HSE06 hybrid DFT run on tetragonal O4SnSr2 (P42/ncm) finished: calculated band gap = 4.56 eV [lab value: O4SnSr2 (Cmce): optical gap 4.6 eV (roughly, at an unstated temperature, by optical absorption)]
r2SCAN meta-GGA run on orthorhombic Au3Bi (Pmmn) finished: plasma frequency = 5.56 eV, rms Fermi velocity = 8.07 ×10⁵ m/s, resistivity times mean free path = 13.7 ×10⁻¹⁶ Ω m², lowest plasma frequency = 5.09 eV, highest plasma frequency = 6.14 eV, resistivity times mean free path along best axis = 11.4 ×10⁻¹⁶ Ω m²
r2SCAN+rVV10 run on I-43d Bi4Si3O12(110)/Fm-3m PbSe(110) interface finished: work of separation = 0.511 J/m², shortest distance across = 2.34 Å, interface dipole = -0.00600 eV
r2SCAN meta-GGA run on monoclinic Li2PuScSe4 (P2/m) finished: volume = 22.6 Å³ per atom
r2SCAN meta-GGA run on TaRh5Zn4 (P4/mmm) (remark: metallic, and in good metals electrons carry most of the heat) finished: bulk over shear modulus = 2.66, longitudinal sound speed = 5.06 km/s, transverse sound speed = 2.53 km/s, mean sound speed = 2.84 km/s, Debye temperature = 352 K, minimum lattice thermal conductivity = 0.97 W/(m K)
HSE06 hybrid DFT run on MgTiCuZn (F-43m), at 5 GPa finished: density of states within about 0.2 eV of the Fermi level = 0.403 states/eV per atom, mean Fermi velocity = 5.641 10⁵ m/s
r2SCAN meta-GGA run on rhombohedral CMgN2 (R-3m), -2% isotropic strain within the (0001) plane (remark: without LO-TO splitting) finished: top optical phonon = 2162 cm⁻¹
r2SCAN meta-GGA run on tetragonal Au12CrPd3 (P4/mmm) finished: nearest neighbours (Au–Au) = 2.87 Å, nearest neighbours (Pd–Au) = 2.87 Å, nearest neighbours (Cr–Au) = 2.88 Å
r2SCAN meta-GGA run on rhombohedral Co3CuNbTa (R3m), +3% isotropic strain within the (0001) plane finished: strain normal to the (0001) plane = -2.129 %
r2SCAN+U run on tetragonal CuF6InLi (P42nm) finished: mean Bader charge (Li) = 0.92 e, mean Bader charge (Cu) = 1.48 e, mean Bader charge (In) = 2.21 e, mean Bader charge (F) = -0.77 e
r2SCAN shifted to the HSE06 gap run on orthorhombic O7SbSc3 (Cmcm) finished: refractive index at long wavelengths = 2.00, electronic permittivity = 4.01, refractive index at 589 nm = 2.04, birefringence at long wavelengths = 0.015, birefringence at 589 nm = 0.016, Abbe number = 39
HSE06 + spin-orbit coupling run on monoclinic Ag3O4P (C2/c), electrons finished: Seebeck coefficient at 300 K (doping 1e+18 per cm³) = -419 μV/K, Seebeck coefficient at 300 K (doping 1e+19 per cm³) = -226 μV/K, Seebeck coefficient at 300 K (doping 1e+20 per cm³) = -76 μV/K
r2SCAN+rVV10 run on monoclinic PTe4Zr4 (C2/m) finished: elastic constant (C46) = -10.4 GPa
r2SCAN+U+rVV10 shifted to the HSE06 gap run on monoclinic INiO2Sb (P21/m) finished: refractive index at long wavelengths = 2.31, electronic permittivity = 5.32, refractive index at 589 nm = 2.47, birefringence at long wavelengths = 0.187, birefringence at 589 nm = 0.247, onset of direct absorption at 1 per μm = 2.50 eV
r2SCAN+U run on triclinic Cl8Li2MnTl (P-1) finished: energy above hull = 35 meV/atom, density = 3.27 g/cm³, formation energy with spin-orbit coupling = -1.353 eV/atom
r2SCAN meta-GGA run on HoAsS (Pnma) (remark: In frozen waves, with the same functional and other k-points, the mode nearest to the one at 109 cm⁻¹ lies at 97, so that frequency is doubtful; In frozen waves, with the same functional and other k-points, the mode nearest to the one at 113 cm⁻¹ lies at 97, so that frequency is doubtful) finished: highest mode slope = 2.0 cm-1/GPa, highest mode Gruneisen parameter = 0.68, bulk modulus = 93 GPa
DSH run on tetragonal Ge2In2O7 (P43212), cell parameters taken from Y2Ge2O7 finished: calculated smallest direct gap = 4.301 eV [lab value: unstrained Ge2In2O7 (C2/m): band gap 4.43 eV]
r2SCAN meta-GGA run on tetragonal Au3Ba2InSn4 (P-4m2) finished: field gradient Vzz (Ba) = 4.49 ×10²¹ V/m², field gradient's asymmetry (Ba) = 0.62, quadrupole coupling size (Ba) = 25.6 MHz, highest NQR line (Ba) = 13.6 MHz, field gradient Vzz (In) = -10.2 ×10²¹ V/m², field gradient's asymmetry (In) = 0.00
r2SCAN+U run on CrVO4 (P21) finished: bulk modulus = 178 GPa [lab value: CrVO4 (orthorhombic CrVO4-type (phase III), Cmcm): bulk modulus 63 GPa (300 K, high-pressure powder XRD)]
HSE06 + spin-orbit coupling run on orthorhombic Bi3InS6 (Cmc21) finished: undoped Seebeck coefficient with scattering by density of states (900 K) = -651 μV/K
r2SCAN+U run on monoclinic Br4K2NpO2 (C2/m) finished: field gradient Vzz (K) = 0.36 ×10²¹ V/m², field gradient's asymmetry (K) = 0.62, quadrupole coupling size (K) = 0.530 MHz, highest NQR line (K) = 0.282 MHz, field gradient Vzz (O) = 1.40 ×10²¹ V/m², field gradient's asymmetry (O) = 0.07
DFT (PBEsol) run on Au2Al2S3Se (C2) finished: lowest optical phonon at the zone centre (negative if imaginary) = 32.20 cm⁻¹, mean electronic relative permittivity = 8.115, long-wavelength refractive index (mean over directions) = 2.849
r2SCAN meta-GGA run on monoclinic Ba3MoO6 (P21/c) finished: bulk modulus = 103 GPa
WC run on tetragonal AuCuO2Sb2Se2 (P-4m2) (remark: doubtful: it includes the strain energy of another functional's geometry) finished: energy of formation = -0.53 eV per atom
r2SCAN+rVV10 shifted to the HSE06 gap run on C12H18O7 (P-1) finished: refractive index at 589 nm (nearly perpendicular to the ab plane) = 1.52, refractive index at 589 nm (at 7° from a) = 1.55, refractive index at 589 nm (at 4° from b) = 1.64
HSE06 hybrid DFT run on MgAl2O4 (Cmcm), +1.5% uniaxial strain along [100] finished: calculated smallest direct gap = 7.062 eV
OFR2 run on Zr3N2 (R-3m), -2.4% uniaxial strain along [1-100] finished: density of states within about 0.2 eV of the Fermi level = 0.434 states/eV per atom
r2SCAN meta-GGA run on hexagonal ErPdSn (P-62m) (remark: metallic, and in good metals electrons carry most of the heat) finished: bulk over shear modulus = 2.21, longitudinal sound speed = 4.09 km/s, transverse sound speed = 2.17 km/s, mean sound speed = 2.43 km/s, Debye temperature = 261 K, minimum lattice thermal conductivity = 0.61 W/(m K)
DFT (PBEsol) run on NaLiBe2Sb2 (P-3m1), +1.2% uniaxial strain along [11-20] (remark: without LO-TO splitting) finished: top optical phonon = 476 cm⁻¹
r2SCAN meta-GGA run on Zr6FeAl2 on Si(001) finished: interface energy = -0.63 J/m²
MS1 run on monoclinic RuSeSn (P21/c), (100) facet, 11.8-Å-thick slab finished: surface ionization energy = 3.94 eV
r2SCAN meta-GGA run on Mg3FePd12 (P4/mmm) finished: nearest neighbours (Fe–Pd) = 2.70 Å, nearest neighbours (Pd–Pd) = 2.70 Å, nearest neighbours (Mg–Pd) = 2.77 Å